DFT results

With r2SCAN+rVV10, we obtain for monoclinic Ge1 Na2 Se4 U1 in P2/m an unsigned on-site spin magnetic moment (U, w/ SOC) of 1.88 μB. With PBEsol, we obtain for tetragonal Mo2 V5 in I4/mmm (remark: without LO-TO splitting) a maximum zone-center phonon frequency (no LO-TO splitting) of 295 cm⁻¹. With r2SCAN+rVV10, we obtain for monoclinic Au1 Ni1 Te1 in P21/m a mass density of 10.70 g/cc, a signed distance to the hull of all other phases (positive above) of 42 meV atom⁻¹, an energy of cohesion of 3.84 eV per atom and a density of states at the Fermi energy of 0.50 per eV per atom. With r2SCAN+U, we obtain for trigonal I1 Na1 Ni1 O6 in P312 a modulus of elasticity in shear of 41 GPa and a Young's modulus of elasticity of 102 GPa. Calculations on monoclinic Ag2 S1 Se4 Sr2 Zr1 in Cm with HSE06 yield a calculated band-gap energy of 0.97 eV. With r2SCAN shifted to the HSE06 gap, we obtain for trigonal Eu3 Mg1 O9 Ta2 in P-3m1 a calculated absorption onset relative to the band gap of 0.04 eV, a direct-transition absorption onset at α = 10 × 10⁴ cm⁻¹ of 2.33 eV, an absorption coefficient at 589 nm from direct transitions of 2.1 per μm and a limiting efficiency of a 0.5-micrometre-thick solar cell based on the direct absorption spectrum of 21.2 %. Calculations on cubic K3MnO4 (potassium hypomanganate) in P213 with r2SCAN+U yield a zz component of the Mn electric-field-gradient tensor in its principal axis system of 0.164 ×10²¹ V/m², an asymmetry parameter η of the Mn EFG tensor of 0.00, a magnitude of CQ(Mn) of 1.31 MHz and a frequency of the uppermost Mn NQR line of 0.392 MHz. With HSE06, we obtain for tellurium substituting for bismuth in tetragonal Ba4 Bi2 O1 in I4mm (2a (0, 0, 0.53)) an E(+1/0) - E_VBM of 1.07 eV and a donor ionization energy (+1/0) of 0.00 eV. Calculations on triclinic Bi2 C15 O15 W3 in P-1 (at 0.5 GPa) with vdW-DF3-opt2 (remark: doubtful: the cell isn't fully relaxed) yield an atomic volume of 16.1 Å^3/atom. In the lab, Bi2 C15 O15 W3 (P-1) at ambient pressure shows a volume of 17.61 Å³/atom (diffraction). With r²SCAN, we obtain for hexagonal Ba7 Pt3 in P63mc a g(EF) of 0.65 per eV per atom. With r2SCAN with HSE06 band edges, we obtain for copper substituting for gallium in GaAs (gallium arsenide) (at the allowed chemical potentials that minimize its formation energy) (remark: further charges may be stable) an energy of defect formation with the Fermi level at the gap centre of 0.74 eV. With r²SCAN, we obtain for tetragonal Ga3 Ge1 La2 Pt4 in P-4m2 a formation enthalpy of -1.07 eV per atom. Calculations on rhombohedral Co3 Ge1 Ru1 Si3 in R3 ((0001) plane strained biaxially by -2%) with PBEsol yield a density of electronic states g(E) within roughly 0.2 eV on either side of the Fermi level of 0.578 states/eV per atom, a spin polarization around the Fermi energy of -30.00 %, a highest spin moment of any atom of 0.268 μB, an elastic strain energy of 11.29 meV atom⁻¹ and an avg. in-plane stress (+ = tension) of -8.091 GPa. Calculations on tetragonal Al1 Fe2 Mg1 Rh4 in P4/mmm with r²SCAN yield a L* value of 81, an a* value of 2 and a C* (CIELAB color) of 2. Calculations on monoclinic O1 Ta6 in C2/m (at 9 GPa) with HSE06 yield an atomic volume of 15.8 Å^3/atom. With r²SCAN, we obtain for monoclinic Li2 Na1 S6 Sb3 in C2/m a zz component of the Na electric-field-gradient tensor in its principal axis system of 0.86 ×10²¹ V/m², an asymmetry parameter η of the Na EFG tensor of 0.28, a magnitude of CQ(Na) of 2.16 MHz, a frequency of the uppermost Na NQR line of 1.09 MHz, a zz component of the Li electric-field-gradient tensor in its principal axis system of -0.07 ×10²¹ V/m² and an asymmetry parameter η of the Li EFG tensor of 0.68. Calculations on rhombohedral Cu1 In4 Pd2 in R-3m with SevenNet-l3i5 (machine-learned potential) yield an elastic stiffness c44 of 13.35 GPa and an isotropic Poisson ratio (VRH) of 0.433. With r²SCAN, we obtain for CaYRu4 in F-43m a g(EF) of 0.92 per eV per atom. With r²SCAN, we obtain for orthorhombic As2 Ca1 Pd1 in Cmcm a zz component of the Ca electric-field-gradient tensor in its principal axis system of 0.73 ×10²¹ V/m², an asymmetry parameter η of the Ca EFG tensor of 0.64, a magnitude of CQ(Ca) of 0.718 MHz and a frequency of the uppermost Ca NQR line of 0.147 MHz. With r²SCAN, we obtain for γ-aluminum hydride a bulk modulus K of 47 GPa. When AlH3 (R-3c) is measured, the bulk modulus is 40 GPa (synchrotron powder XRD under pressure). Calculations on Zr2CoIr3Si4 in P-4m2 with r²SCAN yield a C11 of 271 GPa, a C12 of 167 GPa, a C13 of 191 GPa, a C33 of 278 GPa, a C44 of 74.0 GPa and a C66 of 91.4 GPa. Calculations on orthorhombic NiCr2O4 (nickel chromite) in Ima2 (T = 600 K) with r2SCAN+U yield an a-axis lattice thermal conductivity of 6.7 W m-1 K-1, a LTC along the b-axis of 6.0 W m-1 K-1 and a lattice thermal conductivity κl in the c direction of 8.7 W m-1 K-1. Calculations on Sr3Mn2O7 in I4/mmm with r2SCAN+U yield a Mn–O nearest-neighbor distance of 1.90 angstrom and a Sr–O nearest-neighbor distance of 2.51 angstrom. Calculations on CuVS2 in P63/mmc with r²SCAN (remark: With all its spins parallel, the crystal lies 31 meV per spin above this order in r2SCAN, which is far less than in the model. So its spins don't follow the model, and none of these values can be relied on) yield an antiferromagnetic transition temperature of 123 K, a T_MFA of 425 K, a Weiss temperature of -1480 K, a magnon band width of 535 meV and a maximum magnon velocity of 240 km s⁻¹. Calculations on orthorhombic SrAl2S4 (strontium thioaluminate) in Cccm (T = 600 K) with r²SCAN yield a cubic force at classical thermal amplitudes (% of harmonic) of 23, a Γ_4ph as a percentage of Γ_total for heat-carrying phonons of 15 and a percentage contribution of tunneling to thermal conductivity of 10. Calculations on cubic C1 Ru3 Zr1 in Pm-3m with HSE06+SOC yield a Seebeck coefficient at zero doping and T = 300 K of 0 μV/K, a Seebeck coefficient at zero doping and T = 600 K of 0 μV/K and a Seebeck coefficient at zero doping and T = 900 K of 1 μV/K. With r2SCAN+U, we obtain for orthorhombic Co1 F6 K2 Li1 in Immm a Pugh's ratio B/G of 2.27, a longitudinal sound velocity vL of 5.09 km s⁻¹, a shear-wave speed cs of 2.68 km s⁻¹, an average elastic wave velocity vm of 3.00 km s⁻¹, a Debye temp. of 384 K and a κ_min of 1.1 W m-1 K-1. Calculations on rhombohedral La1 Na1 Te2 in R-3m with PBEsol yield a static εr of 15.3. With r²SCAN, we obtain for monoclinic Al4 Ga3 Nb2 in C2/m a modulus of elasticity in shear of 67.9 GPa, a Young's modulus of elasticity of 171 GPa, a Poisson ratio (ν) of 0.26, a mass density of 5.80 g/cc, a bulk modulus of 117 GPa and a universal anisotropy of 1.0. Calculations on orthorhombic Ir4 Ta3 W1 in Pmmm with r²SCAN yield a C11 of 541 GPa, a C12 of 213 GPa, a C13 of 204 GPa, a C22 of 417 GPa, a C23 of 279 GPa and a C33 of 421 GPa. Calculations on tetragonal MoO2(100)/tetragonal ZrO2(001), lattice match 2 with r2SCAN+rVV10 yield a minimum interfacial distance of 1.96 angstrom and an interfacial dipole of 1.30 eV. Calculations on W2GeP in P4mm with r²SCAN yield a density of electronic states g(E) within roughly 0.2 eV on either side of the Fermi level of 0.305 states/eV per atom and a ⟨vF⟩ of 5.580 10⁵ m/s.